## BrF6NO2 in P2/m
r²SCAN+D4 results
formation energy: -0.81 eV per atom

## CuRh3Tb2 in R-3m
r2SCAN results
formation energy: -0.69 eV per atom

## NaSn5 in P-421m
r2SCAN results
formation energy: -0.07 eV per atom

## CrH3Rb in P63/mmc
r2SCAN results
formation energy: -0.16 eV per atom

## B2Ir in Fm-3m
r2SCAN results
formation energy: 0.47 eV per atom

## ClH4NO3 in R3m
r²SCAN+D4 results
formation energy: -0.41 eV per atom
lab value: ClH4NO3 (solid): formation enthalpy = -272 kJ/mol

## C2LaReSr in Pnma
PBE results
formation energy: -0.08 eV per atom

## L12 Pt3Sc in Pm-3m
PBEsol results
formation energy: -1.06 eV per atom
lab value: formation enthalpy = -380 kJ/mol